With r²SCAN, we obtain for Ba3CaSi2O8 in P-3m1 a single-crystal elastic constant C11 of 162 GPa, a single-crystal elastic constant C12 of 55.0 GPa, a single-crystal elastic constant C13 of 46.9 GPa, a single-crystal elastic constant C33 of 201 GPa, a single-crystal elastic constant C44 of 46.9 GPa and a single-crystal elastic constant C14 of -12.4 GPa.
With r²SCAN, we obtain for Ag₂AlGaO₄ in P-3m1 (at 600 kelvin) a lattice thermal conductivity along the a axis of 12 W/(m·K), a κ_L,b of 12 W/(m·K) and a phonon thermal conductivity parallel to c of 11 W/(m·K).
Calculations on the S_O–Zn_Ga center in monoclinic Ga₂O₃ with r²SCAN yield a metastable (4+/3+) defect level above the top of the valence band of -0.36 eV, a metastable (3+/2+) defect level above the top of the valence band of 1.22 eV, a metastable (2+/+) defect level above the top of the valence band of 0.36 eV, a metastable (+/0) defect level above the top of the valence band of 1.09 eV and a metastable (0/-) defect level above the top of the valence band of 1.02 eV.
Calculations on Hf₄IrSi in P4/mcc with r²SCAN yield a bulk resistivity times mean free path along the axis where the product is largest of 20.4 ×10⁻¹⁶ Ω m².
Calculations on an O_As center in As₃PSn₂Zn₂ in C2 (4c position, (x, y, z) = (0.25, 0.74, 0.78), growth chemical potentials minimizing the defect's E_form) with r²SCAN+rVV10 with HSE06 band edges (remark: further charges may be stable) yield a midgap formation energy of 2.07 eV.
With r²SCAN+U, we obtain for a (105)-oriented Ni₄O₅Zn surface in Immm (Ni4O5Zn termination above Ni4O5Zn) a local moment on the nickel atoms nearest the surface of 1.65 μ_B.
With r²SCAN, we obtain for Mo2AlC in R3m a mean imaginary part of the interband dielectric function from 800 to 2500 nm of 22.
Calculations on beta1-Ni₃Si with PBEsol (remark: doubtful) yield an electrical resistivity at 300 K of 35 μΩ·cm. When Ni3Si (Pm-3m) is measured, the resistivity is 80 μΩ cm (295 K, lower end of the range 80–90 quoted in a review's table).
Calculations on Au₄Co₃IrTe₈ in R-3m with PBEsol yield a computed E_g of 0.0 eV.
Calculations on AlO₃V in R3c with r²SCAN yield an E_form of -2.9 eV/atom.
Calculations on CoNi₆Sb in P4/mmm with r²SCAN (remark: metallic, and in good metals electrons carry most of the heat) yield a K/G of 2.26, a longitudinal wave speed c_L of 5.72 km s⁻¹, a shear sound velocity of 3.02 km s⁻¹, a v_m of 3.38 km s⁻¹, a Debye temperature θ_D of 443 K and a minimum lattice thermal conductivity of 1.3 W/(m·K).
With r²SCAN, we obtain for Pb5Zn2Se2Te5 in R3m (on the lattice of Pb5Cd2Se2Te5) a mean nearest-neighbor separation of 2.956 Å and a ⟨d_NN⟩ (Zn site, 6-fold coordination) of 3.014 Å.
Calculations on Ho4GaSe3 in Pm-3m with r²SCAN+rVV10 yield a redness minus yellowness (a* − b*) of 4.8.
With r²SCAN, we obtain for AuSr₄Zn₃ in Pmm2 an E_form of -0.4 eV/atom.
Calculations on AsBeK₄P in R3m with HSE06@PBE yield a computed E_g of 1.7 eV.
With r²SCAN+rVV10, we obtain for a Ti_Mn center in CoMnNi₂ in P4/mmm (site fraction 1/8) (remark: doubtful: it includes the strain energy of another functional's geometry) a substitutional energy of -0.5 eV.
Calculations on Cr₂O₅V in I4₁/amd with r²SCAN+U yield an energy above the convex hull of 84 meV per atom and a mass density of 4.11 g/cm³.
Calculations on Br₄F₂HfRb₂ in C2/m with r²SCAN+rVV10 yield an effective mass of electrons of 2.00 mₑ.
Calculations on BiKTe₂ in R3m with HSE06 yield a computed minimum direct band gap of 1.887 eV.
With r²SCAN, we obtain for Ce₄Ge₃Mn₄Si in I4mm (at 20 GPa) a mean atomic volume of 16 A^3/atom.
Calculations on holes in monoclinic Cu2SiS3 in Cc with HSE06 with spin–orbit coupling yield a largest ratio of power factor to scattering time at 300 K with a thermopower of at least 100 μV/K in magnitude of 4.6 ×10¹⁰ W/(m K² s).
With r²SCAN+rVV10, we obtain for a (0001)-oriented MgO₆Pb₂Te surface in R-3 a surface energy σ of 1.1 J/m^2.
Calculations on Bi₂Pd₈Sn in C2/m with r²SCAN yield a rigidity modulus of 27.1 GPa, a Young's modulus of 76.1 GPa, a Poisson's coefficient ν of 0.40, a mass density of 12 g/cm³, a K of 127 GPa and a universal anisotropy index (5G_V/G_R + K_V/K_R − 6) of 1.2.
With r²SCAN, we obtain for the (001) surface of Na2Cu2Si4O11 in P-1 (ending in O over Cu) a surface energy σ of 0.7 J/m^2.